Computed values

Within optB88-vdW, Y3TiO6 (space group R3) (remark: doubtful) is found to have a density of states within about 0.4 eV of the Fermi energy of 0.342 states/eV per atom.
rock-salt HfC (space group Fm-3m) was studied in PBE, where its density of states within about 0.4 eV of the Fermi energy equals 0.145 states/eV per atom.
Sr3ZrRuO7 (space group I4mm) (pressure: 4 GPa) was studied in r²SCAN, where its density of states within about 0.4 eV of the Fermi energy equals 0.169 states/eV per atom, its spin polarization near the Fermi level equals -85.68 % and its maximum local spin moment equals 1.138 Bohr magnetons.
Zr2ScB6 (space group R-3m) was studied in PBEsol, where its density of states within about 0.4 eV of the Fermi energy equals 0.182 states/eV per atom, its G_VRH equals 233.4 GPa, its Young's modulus (Voigt–Reuss–Hill average) equals 525.8 GPa, its highest zone-center phonon frequency of the computed cell equals 794.4 1/cm, its formation energy referenced to the P6/mmm phases of ZrB2 and ScB2 equals -9.920 meV/atom and its Poisson's ratio ν_H in the Hill approximation equals 0.126.
Within PBE, W6ReMo (space group P-4m2) (superlattice period 1 + 1) is found to have a density of states within about 0.4 eV of the Fermi energy of 0.583 states/eV per atom.
Within r2SCAN+rVV10, Sb on the Se site (Sb(Se)) in PdSe2 (palladium diselenide) (space group Pa-3) (substituted fraction x = 1/16) is found to have a density of states within about 0.4 eV of the Fermi energy of 0.533 states/eV per atom.
As measured, Co (P63/mmc) has a plasma energy of 3.97 eV (Drude fit by eye to infrared optical constants) and a product of resistivity and mean free path of 12.2 10⁻¹⁶ Ω m² (film, by Fuchs' model, Fuchs-Sondheimer fit of resistivity against thickness). As measured, Co (cubic close-packed (fcc), nanocrystalline, Fm-3m) has an ordered moment of 1.8 μB (film, 21.6 nm, for Co, 300 K, SQUID magnetometry). fcc cobalt metal was studied in PBEsol, where its density of states within about 0.4 eV of the Fermi energy equals 1.143 states/eV per atom, its spin polarization near the Fermi level equals -60.81 %, its maximum local spin moment equals 1.604 Bohr magnetons, its direction-averaged Drude plasma frequency equals 7.504 eV and its direction-averaged resistivity scaling figure of merit (ρ_0λ) equals 4.460 10⁻¹⁶ Ω m².
Within RPBE, HfNbB4 (space group Pmmm) is found to have a density of states within about 0.4 eV of the Fermi energy of 0.242 states/eV per atom.
Te on the Se site (Te(Se)) in Ti2SeS (space group Imm2) (doped with 25% tellurium) was studied in WC, where its density of states within about 0.4 eV of the Fermi energy equals 0.405 states/eV per atom.
Within AM05, Hf substituting for Zr (14-fold site) in Zr6NiTe2 (space group P-62m) (8.33% Hf) is found to have a density of states within about 0.4 eV of the Fermi energy of 0.680 states/eV per atom.
Sr5Pb3 (space group I4/mmm) was studied in r²SCAN (remark: doubtful), where its density of states within about 0.4 eV of the Fermi energy equals 0.549 states/eV per atom.
Within rev-vdW-DF2, hexagonal vanadium diboride is found to have a density of states within about 0.4 eV of the Fermi energy of 0.390 states/eV per atom.
A neutral Si monovacancy (V(Si)) (site 2 of 4) in ZrTiSi4 (space group Amm2) (calculated in a cell of 30 atoms) was studied in r2SCAN+SOC, where its density of states within about 0.4 eV of the Fermi energy equals 0.274 states/eV per atom.
Within rSCAN, antiperovskite La3InN is found to have a density of states within about 0.4 eV of the Fermi energy of 0.485 states/eV per atom.
Within PBEsol, Si4Ge3C (space group P-43m) is found to have a density of states within about 0.4 eV of the Fermi energy of 0.112 states/eV per atom and a formation energy referenced to the F-43m phases of SiC and SiGe of 259.4 meV/atom.
Within r²SCAN, a neutral Si-on-Nb antisite defect (Si(Nb)) in NbSiC2 (space group P6_3mc) (calculated in a cell of 32 atoms) is found to have a density of states within about 0.4 eV of the Fermi energy of 0.349 states/eV per atom.